r²SCAN + spin-orbit coupling gives holes in Bi2MoO6 in Cmce (remark: The undoped crystal's own electrons and holes change the coefficient by 10 μV/K or more up to 10¹⁹ per cm³ at 600 K and up to 10²⁰ at 900 K, and the second set's often at heavier doping and lower temperature too. Those values, of which some even have their sign reversed, hang on the gap, and on giving electrons and holes the same relaxation time. r2SCAN usually makes a gap too narrow) a Seebeck coefficient at 600 K (doping 1e+18 per cm³) of -258 μV/K, a Seebeck coefficient at 600 K (doping 1e+19 per cm³) of 255 μV/K, a Seebeck coefficient at 600 K (doping 1e+20 per cm³) of 410 μV/K and a Seebeck coefficient at 600 K (doping 1e+21 per cm³) of 220 μV/K. r²SCAN+rVV10 gives CsYbS2 in R-3m (at 300 K) a lattice thermal conductivity within one 100 nm grain (a) of 4.5 W/(m K), a lattice thermal conductivity within one 100 nm grain (b) of 4.5 W/(m K) and a lattice thermal conductivity within one 100 nm grain (c) of 2.1 W/(m K). r²SCAN+rVV10 predicts that Ba6SbP3 in P21/m has a hole mass (along b) of 0.22 m_e, a hole mass (at 17° from the normal to the ab plane) of 1.8 m_e and a hole mass (at 17° from a) of 2.8 m_e. DFT (r2SCAN) gives Li4SrN2 in I41/amd a mean phonon frequency (Li) of 416 cm-1, a mean phonon frequency (Sr) of 129 cm-1 and a mean phonon frequency (N) of 369 cm-1. r²SCAN+D3(BJ)-ATM predicts that copper(II) sulfide in P6₃mc, no. 186 (-2.4% isotropic strain within the (0001) plane) (remark: doubtful) has an energy relative to the unstrained cell of 7.822 meV/atom. DFT (r2SCAN) gives VMn2NiAs2 in Pmc21 a volume of 14.2 Å³/atom. DD-r²SCANH with spin-orbit coupling predicts that arsenic triselenide in C2/m, no. 12 has an excess of the least direct gap over the band gap by DD-r2SCANH of 0.03 eV. DFT (r2SCAN) predicts that V2CSb in R-3m has a resistivity times mean free path along worst axis of 81.5 ×10⁻¹⁶ Ω m². DFT (r2SCAN) gives UCoGa₅ intermetallic in P4/mmm, no. 123 (remark: without LO-TO splitting) a top optical phonon of 254 cm-1. DFT (r2SCAN) predicts that Sc₄RhZn₃ intermetallic in Pmmm, no. 47 (remark: metallic, and in good metals electrons carry most of the heat) has a bulk over shear modulus of 1.99, a longitudinal sound speed of 5.32 km/s, a transverse sound speed of 2.92 km/s, a mean sound speed of 3.25 km/s, a Debye temperature of 370 K and a minimum lattice thermal conductivity of 0.90 W/(m K). DFT (r2SCAN) predicts that Ti₃Pt₂In₃ intermetallic in P6̄2m, no. 189 has a permittivity at 633 nm (ε1) of -0.88 and a permittivity at 633 nm (ε2) of 24. DFT (r2SCAN) gives ScMnRh₂ intermetallic in P4/mmm, no. 123 a mean Bader charge (Sc) of 1.56 e, a mean Bader charge (Mn) of 0.77 e and a mean Bader charge (Rh) of -1.16 e. DFT (r2SCAN) gives Sc₈Cu₂In intermetallic in C2/m, no. 12 an electrons outside the atoms per formula unit of 0.15. DFT (r2SCAN) predicts that the (010) surface plane of strontium scandium copper telluride SrScCuTe₃ in P2₁/m, no. 11 (6.3 Å thin film) has a surface electron affinity of 3.75 eV. r²SCAN+rVV10 gives the zinc antimonide ZnSb₂ in P2₁/c, no. 14 an energy of formation of -0.06 eV/atom. r²SCAN+rVV10 predicts that a statistically disordered mixed crystal of Pb₀.₉₃₃Sn₀.₀₆₇Se in Fm3̄m, no. 225 has a volume of 28.8 Å³/atom. DFT (PBEsol) predicts that Nb4O5 in P42/nmc has a net moment of 0.00 μB/atom. DFT (r2SCAN) predicts that the yttrium platinum silicide YPt₂Si₂ in P4/nmm, no. 129 has a vibrational free energy (50 K) of 35 meV/atom, a vibrational free energy (100 K) of 31 meV/atom, a vibrational free energy (200 K) of 12 meV/atom, a vibrational free energy (298 K) of -17 meV/atom, a vibrational free energy (600 K) of -149 meV/atom and a vibrational free energy (1000 K) of -382 meV/atom. r²SCAN+rVV10 predicts that the mercury palladium sulfide HgPdS₂ in C2/c, no. 15 has an electron mass (at 2° from [101]) of 0.24 m_e, an electron mass (along b) of 0.38 m_e and an electron mass (at 2° from [10−1]) of 0.75 m_e. DFT (r2SCAN) gives TlFe2S2 in Cmcm a volume of 19.6 Å³/atom. PBEsol+DMFT predicts that V3Se4 in P-1 (-1.5% uniaxial strain along [001]) has a largest lasting moment of a d shell in the paramagnet of 2.163 μB and a largest instantaneous moment of a d shell of 2.584 μB. DFT (r2SCAN) predicts that PdAg₂ intermetallic in I4/mmm, no. 139 has a mean Bader basin volume (Pd) of 16.6 Å³ and a mean Bader basin volume (Ag) of 16.3 Å³. HSE06+D3 gives osmium diboride in P6₃/mmc, no. 194 a volume of 8.7 Å³/atom. When OsB2 (Pmmn) is measured, the volume is 9.18 Å³/atom (diffraction). r²SCAN+rVV10 predicts that C6H12O2 in P-1 has an energy above hull of 97 meV/atom, a cohesive energy of 4.35 eV/atom and a density of 1.19 g/cm³. DFT (r2SCAN) gives Dy₄B₆O₁₅ in C2/c, no. 15 a rms displacement along one axis at 298 K (Dy) of 0.063 Å, a rms displacement along one axis at 298 K (B) of 0.063 Å and a rms displacement along one axis at 298 K (O) of 0.071 Å. DFT (r2SCAN) predicts that the 193Ir Mössbauer spectrum of FeIr6Ga5 in Immm has a mean isomer shift against Ir metal of -1.14 mm/s. r²SCAN + spin-orbit coupling predicts that n-type carriers in spinel magnesium orthogermanate has a highest power factor over relaxation time (300 K) of 2.4 ×10¹⁰ W/(m K² s), a highest power factor over relaxation time (600 K) of 6.8 ×10¹⁰ W/(m K² s) and a highest power factor over relaxation time (900 K) of 12 ×10¹⁰ W/(m K² s). DFT (r2SCAN) gives Zr₃RhPtAuZn₃ in P6̄, no. 174 a computed band gap of 0.00 eV. OFR2 gives La₄AgZn₂Al intermetallic in C2/m, no. 12 a density of states within about 0.4 eV of the Fermi level of 0.953 states/eV per atom. r²SCAN+rVV10 and r²SCAN predicts that the gold gallium selenide AuGaSe₂ in P4₂/m, no. 84 has an electron Frohlich coupling of 0.614, an electron polaron binding of 17 meV, an electron polaron mass of 0.73 m_e, a hole Frohlich coupling of 0.593, a hole polaron binding of 16 meV and a hole polaron mass of 0.70 m_e. r²SCAN+rVV10 predicts that the yttrium platinum iodide Y₆PtI₁₀ in P1̄, no. 2 has an energy above hull of 0.0 meV/atom, a cohesive energy of 4.26 eV/atom, a density of 5.29 g/cm³ and a formation energy with spin-orbit coupling of -1.502 eV/atom. DFT (r2SCAN) predicts that the barium cobalt silicide Ba₂Co₁₂Si₇ in P6̄, no. 174 has a states at the Fermi level of 0.66 per eV per atom.